Calculated properties

Zn2NpO2(PO4)2 (C2/m)
functional: r2SCAN meta-GGA
energy above hull: 0.0 meV/atom
cohesive energy: 5.25 eV/atom
density: 5.15 g/cm³
formation energy with spin-orbit coupling: -2.431 eV/atom

Ti0.6B0.4O1.31N0.33–GaN interface
functional: r²SCAN with hybrid band edges
remark: a learned potential made the glass; this method failed a lab check: barrier for electrons
electron barrier: 0.915 eV

triiron phosphide (Fm-3m)
functional: r2SCAN meta-GGA
shear modulus: 67 GPa
Young's modulus: 180 GPa

intermetallic Hf6AuBi2 (P-62m)
functional: r2SCAN meta-GGA
states at Fermi level with spin-orbit coupling: 0.55 per eV per atom

BeSiSb2 (I-42d)
functional: r²SCAN and r²SCAN+rVV10
remark: signs depend on the cell's orientation
Pockels coefficient (r63): -1.30 pm/V
Pockels coefficient (r41): -1.29 pm/V

GaS/MoSeTe van der Waals heterostructure
functional: r²SCAN+rVV10 with HSE06 band edges
remark: this method failed a lab check: barrier for holes
hole barrier from the lower sheet into the upper: 1.82 eV

GaH2Br5 (P1)
functional: r²SCAN+rVV10
band centre from the valence band top (filled shells, Br 4p): -1.61 eV

HfSSe (C2/m), two-dimensional crystal, layer number N = 1
functional: HISS
surface electron affinity: 4.97 eV

β-sodium gallate
functional: r2SCAN meta-GGA
field gradient Vzz (Na): -0.94 ×10²¹ V/m²
field gradient's asymmetry (Na): 0.45
quadrupole coupling size (Na): 2.36 MHz
highest NQR line (Na): 1.22 MHz
field gradient Vzz (Ga): -1.06 ×10²¹ V/m²
field gradient's asymmetry (Ga): 0.57
experiment: field gradient asymmetry 0.4 (for Ga, by solid-state NMR, on a powder)

RbHgBiF6 (rubidium mercury bismuth fluoride) (P312)
functional: r2SCAN meta-GGA
remark: doubtful: two programs disagree under PBEsol
lattice constant c: 5.599 Å

CuAuF4 (copper gold fluoride) (I4/mcm)
functional: r2SCAN meta-GGA
sunlight absorbed by an opaque piece: 81 %
daylight through a 10 nm film: 88 %
width of hyperbolic range: 0.00 eV
mean interband ε2 from 800 to 2500 nm: 6.2

CsTlTiF6 (cesium thallium titanium fluoride) (P312)
functional: r2SCAN meta-GGA
field gradient Vzz (Cs): 1.11 ×10²¹ V/m²
field gradient's asymmetry (Cs): 0.00
quadrupole coupling size (Cs): 0.092 MHz
highest NQR line (Cs): 0.020 MHz
field gradient Vzz (Tl): 10.4 ×10²¹ V/m²
field gradient's asymmetry (Tl): 0.00

C4H6CdN8S2 (P21/c)
functional: r²SCAN+rVV10
bulk modulus: 24 GPa

barium calcium fluoroborate (Cm), electrons as charge carriers
functional: r²SCAN + SOC
Seebeck coefficient at 300 K (doping 1e+18 per cm³): -420 μV/K
Seebeck coefficient at 300 K (doping 1e+19 per cm³): -228 μV/K
Seebeck coefficient at 300 K (doping 1e+20 per cm³): -76 μV/K

Ca3La3Ge4 (calcium lanthanum germanide) (Amm2)
functional: r2SCAN meta-GGA
volume: 27.9 Å³ per atom

LiO3 (Imm2), +3.6% shear strain between [010] and [100]
functional: vdW-DF-cx
density of states within about 0.2 eV of the Fermi level: 0.200 states/eV per atom
mean Fermi velocity: 3.360 10⁵ m/s
energy relative to the unstrained cell: 1.183 meV/atom
shear stress: 1.111 GPa

amorphous B45Si32N23 at 2.459 g/cm³
functional: r²SCAN+rVV10
remark: a learned potential made the glass; the alloy has partly unmixed
harmonic heat capacity (500 K): 1.14 J/(g K)
harmonic heat capacity (600 K): 1.22 J/(g K)

intermetallic Mg16PtAl12 (Cm)
functional: r2SCAN meta-GGA
bulk modulus: 57 GPa

arsenopyrite-type RuSbTe (P21/c)
functional: r2SCAN meta-GGA
elastic constant (C44): 76.6 GPa
elastic constant (C55): 67.6 GPa
elastic constant (C66): 93.1 GPa
elastic constant (C15): 10.7 GPa
elastic constant (C25): -14.6 GPa
elastic constant (C35): -19.2 GPa

PtSb2S4 (P21/m)
functional: HSE06+D3
calculated least direct gap: 0.45 eV
density: 6.31 g/cm³

RbV3O8 (rubidium vanadium oxide) (P21/m)
functional: r2SCAN meta-GGA
distance to the next valence band: 0.00 eV

trizinc diantimonide(100) surface (C2/m), terminated by Zn over ZnSb
functional: r²SCAN+rVV10
outer atoms move out from slab middle (Zn): -0.32 Å

interface of GaN with Ga0.4375Al0.5625N on a (0001) GaN substrate
functional: HSE06 + SOC
remark: this method failed a lab check: barrier for holes
hole barrier from the first layer into the second: 0.346 eV

Au3P11 (gold phosphide) (Cm)
functional: r²SCAN + SOC
remark: The undoped crystal's own electrons and holes change the coefficient by 10 μV/K or more up to 10¹⁸ per cm³ at 900 K, and the second set's often at heavier doping and lower temperature too. Those values hang on the gap, and on giving electrons and holes the same relaxation time. r2SCAN usually makes a gap too narrow. HSE06 gives these bands a gap of 1.06 eV
undoped Seebeck coefficient (best conducting, 600 K): 296 μV/K
undoped Seebeck coefficient (best conducting, 900 K): 212 μV/K
undoped Seebeck coefficient (second, 600 K): 95 μV/K
undoped Seebeck coefficient (second, 900 K): 80 μV/K
undoped Seebeck coefficient (third, 600 K): -106 μV/K
undoped Seebeck coefficient (third, 900 K): -49 μV/K

Ba2WS5 (I4mm)
functional: r²SCAN+rVV10
remark: without LO-TO splitting
highest zone-center phonon: 537 cm⁻¹

C6H4BrN3O4 (P21/c)
functional: r²SCAN+rVV10
formation energy: -0.12 eV per atom

C10H8N2S2 (P21/c), at 4.5 GPa
functional: HSE06+D3
longest distance from S to its first shell of neighbours: 1.730 Å
change in volume: -18.92 %

CsLi6IrO6 (cesium lithium iridium oxide) (R-3m)
functional: r2SCAN meta-GGA
quadrupole coupling size (Li): 0.191 MHz
highest NQR line (Li): 0.097 MHz
field gradient Vzz (O): 9.61 ×10²¹ V/m²
field gradient's asymmetry (O): 0.40
quadrupole coupling size (O): 5.95 MHz
highest NQR line (O): 1.73 MHz

intermetallic Mn2Co3Zn3 (Pmmm)
functional: r2SCAN meta-GGA
nearest neighbours (Co–Zn): 2.54 Å
nearest neighbours (Mn–Co): 2.54 Å

CsPtUSe3 (cesium platinum uranium selenide) (Cmcm)
functional: r²SCAN+rVV10
states at the Fermi level: 0.41 per eV per atom

Ba3UVS6 (barium uranium vanadium sulfide) (R-3c), at 300 kelvin
functional: r²SCAN+rVV10
lattice thermal conductivity within one 100 nm grain (a): 1.1 W/(m K)
lattice thermal conductivity within one 100 nm grain (b): 1.1 W/(m K)
lattice thermal conductivity within one 100 nm grain (c): 1.6 W/(m K)

intermetallic Ti8CoNi3 (P4/mmm)
functional: r2SCAN meta-GGA
elastic constant (C11): 255 GPa
elastic constant (C12): 86.7 GPa
elastic constant (C13): 116 GPa
elastic constant (C33): 199 GPa
elastic constant (C44): 79.3 GPa
elastic constant (C66): 62.6 GPa